Calculated properties

Ti2O(PO4)2 (C2/m) | DFT-r2SCAN | cell volume per atom 11 A^3/atom [lab value: Ti2O(PO4)2 (P-1): volume 14.88 Å³/atom (diffraction)]
Ba4Bi2O (P21/m, no. 11) | r2SCAN shifted to the HSE06 gap + SOC | calculated absorption threshold measured from the band-gap energy 0.18 eV | direct absorption edge (α = 10 μm⁻¹) 1.45 eV | coefficient of direct absorption for 589 nm light 32 per μm | ideal solar cell efficiency for a 0.5 μm thick absorber with direct absorption only 20.2 %
ordered Hf0.25Zr0.75C (Pm-3m, no. 221), (100) facet, Zr2C2-terminated, with HfZrC2 beneath and, on the other side, HfZrC2-terminated, with Zr2C2 beneath | DFT-r2SCAN | surface energy γ̄ (mean of top and bottom surfaces) 1.75 J/m^2 | mean surface stress (fxx + fyy)/2 (tension positive) 2.9 N/m
tungsten-molybdenum-nitrogen glass (56 at.% W, 5 at.% Mo and 39 at.% N) | DFT-r2SCAN (remark: a learned potential made the glass; this method failed its lab check) | κe + κph at 300 K 3.58 W/m-K | κe at 300 K 3.04 W/m-K | lattice component of the thermal conductivity at 300 K 0.54 W/m-K